Calculated properties

With DFT-PBEsol, we obtain for strontiofluorite (strontium difluoride) (SrF2) a softest optical mode frequency at q = 0 (negative if unstable) of 216.5 cm⁻¹, a mean coefficient of linear thermal expansion at T = 300 K of 17.86 ppm/°C, a thermodynamic Grüneisen parameter γth at 300 K of 1.684, an isobaric heat capacity at 300 K of 69.81 J/(mol K) and a standard entropy at 298.15 K of 82.08 J/(mol K). In experiments on it, the linear thermal expansion coefficient is 19 10⁻⁶/K (295 K), the Grüneisen parameter is 1.62 (fluorite, thermal expansion data), the heat capacity is 69.84 J/(mol K) (fluorite, 298 K) and the standard entropy is 82.1 J/(mol K) (298 K).
With PBEsol, harmonic, we obtain for TiGe [Cmcm] (element: Ge) a ratio of upper to lower edge frequency of the lowest phonon band gap (PBEsol, 1 if no gap) of 1, a harmonic ZPVE at the GGA-PBEsol level of 39.3 meV per atom, a S_vib (298 K, PBEsol) of 54.6 J/(mol K), a normalized first moment of the Ge partial phonon DOS (PBEsol) of 192 cm⁻¹, a mean force constant of Ge (PBEsol) of 179 N/m and a single-axis r.m.s. vibration amplitude of germanium at 0 K calculated with the PBEsol functional of 0.0378 angstrom.
Calculations on beta-palladium monohydride (PdH) (temperature: 300) with PET-OMAD, anharmonic (SCPH), at 300 K (on a structure that the potential relaxed and DFT didn't) yield a V(300 K) from SCPH with an ML potential of 8.66 A^3/atom and a vibrational entropy at 300 K by SCPH in a learned potential of 43.8 J/(mol K). When PdH (Fm-3m) is measured, the volume is 8.12 Å³/atom (diffraction).
With r2SCAN, harmonic, we obtain for B2 RhAl [Pm-3m] a first phonon band gap edge ratio from r2SCAN (upper/lower, 1 when there is no gap) of 1.16, a zero-point energy (r2SCAN) of 44.4 meV per atom and a r2SCAN vibrational entropy at 298 K of 49.4 J/(mol K).
With PET-OMAD-S (machine-learned potential), we obtain for zinc-blende GaSb [F-43m] (at 1 GPa) a mean coefficient of linear thermal expansion at T = 300 K of 5.200 ppm/°C, a thermodynamic Grüneisen parameter γth at 300 K of 0.583, an isobaric heat capacity at 300 K of 47.70 J/(mol K) and a standard entropy at 298.15 K of 78.20 J/(mol K). In experiments on GaSb (F-43m) at ambient pressure, the linear thermal expansion coefficient is 6.7 10⁻⁶/K (300 K), the Grüneisen parameter is 0.75 (high-temperature value, thermal expansion), the heat capacity is 47.61 J/(mol K) and the standard entropy is 77.4 J/(mol K) (298 K).
With DFT-PBEsol, we obtain for SrPd5 [P6/mmm] a softest optical mode frequency at q = 0 (negative if unstable) of 64.34 cm⁻¹, a mean coefficient of linear thermal expansion at T = 300 K of 10.89 ppm/°C, a thermodynamic Grüneisen parameter γth at 300 K of 1.855, an isobaric heat capacity at 300 K of 150.12 J/(mol K) and a standard entropy at 298.15 K of 236.88 J/(mol K).
Calculations on ErAu4 [I4/m] with PBEsol, harmonic yield a S_vib (298 K, PBEsol) of 235.0 J/(mol K), a min ωph(q) over cell-doubling q (PBEsol, < 0 if imaginary) of 41 cm⁻¹, an ω_max(Γ) (PBEsol, no NAC) of 140 cm⁻¹, a centroid of the PBEsol phonon density of states of 92 cm⁻¹, a harmonic ZPVE at the GGA-PBEsol level of 17.1 meV per atom and a ratio of upper to lower edge frequency of the lowest phonon band gap (PBEsol, 1 if no gap) of 1.
With DFT-PBEsol, we obtain for Al3PAs2 [I-4m2] a softest optical mode frequency at q = 0 (negative if unstable) of 88.47 cm⁻¹, an average ε∞ of 9.150, a mean coefficient of linear thermal expansion at T = 300 K of 3.568 ppm/°C, a thermodynamic Grüneisen parameter γth at 300 K of 0.505, an isobaric heat capacity at 300 K of 129.96 J/(mol K) and a standard entropy at 298.15 K of 153.24 J/(mol K).
Calculations on LaRhSb [Pnma] with PBEsol, quasi-harmonic to first order, at constant pressure, with the electrons' part, if any yield an isobaric heat capacity Cp at 300 K (PBEsol) of 76.2 J/(mol K).
Calculations on famatinite-type In0.25Ga0.75P [I-42m] with DFT-PBEsol yield a softest optical mode frequency at q = 0 (negative if unstable) of 85.58 cm⁻¹, a mean coefficient of linear thermal expansion at T = 300 K of 4.648 ppm/°C, a thermodynamic Grüneisen parameter γth at 300 K of 0.645, an isobaric heat capacity at 300 K of 44.22 J/(mol K) and a standard entropy at 298.15 K of 56.00 J/(mol K).
Calculations on Sr4NiPdCu2 [P-6m2] with r2SCAN+rVV10, harmonic yield a first phonon band gap edge ratio from r2SCAN (upper/lower, 1 when there is no gap) of 1, a zero-point energy (r2SCAN) of 20.8 meV per atom and a r2SCAN vibrational entropy at 298 K of 343.2 J/(mol K).
Calculations on δ-WN [P-6m2] with PET-OMAD-S (machine-learned potential) yield a standard entropy at 298.15 K of 46.06 J/(mol K).
With PET-OMAD-S (machine-learned potential), we obtain for hexagonal close-packed yttrium (Y) a softest optical mode frequency at q = 0 (negative if unstable) of 94.01 cm⁻¹, a mean coefficient of linear thermal expansion at T = 300 K of 6.593 ppm/°C, a thermodynamic Grüneisen parameter γth at 300 K of 0.551, an isobaric heat capacity at 300 K of 24.54 J/(mol K) and a standard entropy at 298.15 K of 44.93 J/(mol K). In the lab, Y (P63/mmc) shows a linear thermal expansion coefficient of 10.8 10⁻⁶/K (mean coefficient), a Grüneisen parameter of 1 (295 K, from tabulated expansion), a heat capacity of 26.4 J/(mol K) (298 K) and a standard entropy of 44.4 J/(mol K) (298.15 K, evaluated compilation).
With PBEsol, harmonic, we obtain for YAgSe2 [P-3m1] (element: Ag) a ratio of upper to lower edge frequency of the lowest phonon band gap (PBEsol, 1 if no gap) of 1, a harmonic ZPVE at the GGA-PBEsol level of 21.9 meV per atom, a S_vib (298 K, PBEsol) of 169.2 J/(mol K), a normalized first moment of the Ag partial phonon DOS (PBEsol) of 63 cm⁻¹, a mean force constant of Ag (PBEsol) of 29 N/m and a single-axis r.m.s. vibration amplitude of silver at 0 K calculated with the PBEsol functional of 0.0528 angstrom.
With PBEsol, harmonic, we obtain for LaAu3In4 [P4/mmm] (element: La) a ratio of upper to lower edge frequency of the lowest phonon band gap (PBEsol, 1 if no gap) of 1, a harmonic ZPVE at the GGA-PBEsol level of 17.8 meV per atom, a S_vib (298 K, PBEsol) of 381.6 J/(mol K), a PBEsol harmonic phonon heat capacity CV at 298 K of 195.2 J/(mol K), a normalized first moment of the La partial phonon DOS (PBEsol) of 67 cm⁻¹ and a single-axis r.m.s. vibration amplitude of lanthanum at 298 K calculated with the PBEsol functional of 0.121 angstrom.
Calculations on Cu3Si5P8 [C2] with a learned potential, quasi-harmonic to first order, at constant pressure, on a structure that the potential relaxed and DFT didn't yield a constant-pressure heat capacity at 300 K from a machine-learning potential of 330 J/(mol K).
Calculations on B1 potassium iodide (KI) with DFT-PBE yield a mean coefficient of linear thermal expansion at T = 300 K of 45.82 ppm/°C, a thermodynamic Grüneisen parameter γth at 300 K of 1.656, an isobaric heat capacity at 300 K of 52.74 J/(mol K) and a standard entropy at 298.15 K of 110.06 J/(mol K). Experimentally, it has a linear thermal expansion coefficient of 41.2 10⁻⁶/K (300 K), a Grüneisen parameter of 1.63 (298 K, thermal expansion), a heat capacity of 12.32 cal/(mol K) (273 to 293 K) and a standard entropy of 104.35 J/(mol K) (298 K).
Calculations on BaSmCuS3 [Cmcm] with self-consistent phonons (a learned potential corrected by r2SCAN, on DFT's structure as the potential relaxed it when warm) yield a static-limit frequency of the lowest-lying mode that doubles the unit cell, from SCPH at 300 K with a machine-learned potential corrected to the r2SCAN level of 12 cm⁻¹, a lowest static optical phonon frequency at Γ (SCPH, r²SCAN-corrected potential, 300 K) of 56 cm⁻¹, a SCPH static frequency of the lowest Γ-point optical mode (if polar) at 300 K with an r2SCAN-corrected MLIP of 56 cm⁻¹, a static ω_min in the supercell (SCPH, r2SCAN-corrected ML potential, T = 300 K) of 12 cm⁻¹, a S_vib (300 K, SCPH, r2SCAN-corrected MLIP) of 210.6 J/(mol K) and a SCPH phonon free energy at 300 K using a machine-learned potential corrected to r2SCAN of -27.2 meV per atom.
Calculations on Au2TlPb3 [P-4m2] with PBEsol, harmonic, at constant volume yield a PBEsol harmonic phonon heat capacity CV at 298 K of 148.2 J/(mol K).
With r2SCAN, harmonic, at constant volume, we obtain for ScWTcOs [F-43m] a r2SCAN harmonic phonon heat capacity at 298 K of 92.0 J/(mol K).
With PBEsol, harmonic, we obtain for NdAl2Ge2 [P-3m1] a S_vib (298 K, PBEsol) of 160.5 J/(mol K), a min ωph(q) over cell-doubling q (PBEsol, < 0 if imaginary) of 56 cm⁻¹, an ω_max(Γ) (PBEsol, no NAC) of 298 cm⁻¹, a centroid of the PBEsol phonon density of states of 183 cm⁻¹, a harmonic ZPVE at the GGA-PBEsol level of 34.0 meV per atom and a ratio of upper to lower edge frequency of the lowest phonon band gap (PBEsol, 1 if no gap) of 1.26.
Calculations on Ca4LaN3 [R-3m] with PBEsol, harmonic yield a ratio of upper to lower edge frequency of the lowest phonon band gap (PBEsol, 1 if no gap) of 1, a harmonic ZPVE at the GGA-PBEsol level of 41.6 meV per atom and a S_vib (298 K, PBEsol) of 218.4 J/(mol K).
Calculations on BeZrSi [P63/mmc] with PET-OMAD-S (machine-learned potential) yield a softest optical mode frequency at q = 0 (negative if unstable) of 183.7 cm⁻¹, a mean coefficient of linear thermal expansion at T = 300 K of 6.181 ppm/°C, a CTE perpendicular to c at 300 K of 10.71 ppm/°C, an αc at 300 K of -2.873 ppm/°C, a thermodynamic Grüneisen parameter γth at 300 K of 1.082 and an isobaric heat capacity at 300 K of 58.38 J/(mol K).
With PBEsol, harmonic, we obtain for calcium perchlorate (Ca(ClO4)2) [I-4] a ratio of upper to lower edge frequency of the lowest phonon band gap (PBEsol, 1 if no gap) of 1.84, a harmonic ZPVE at the GGA-PBEsol level of 89.5 meV per atom and a S_vib (298 K, PBEsol) of 219 J/(mol K). Experiment gives Ca(ClO4)2 (Pbca) a standard entropy of 233 J/(mol K).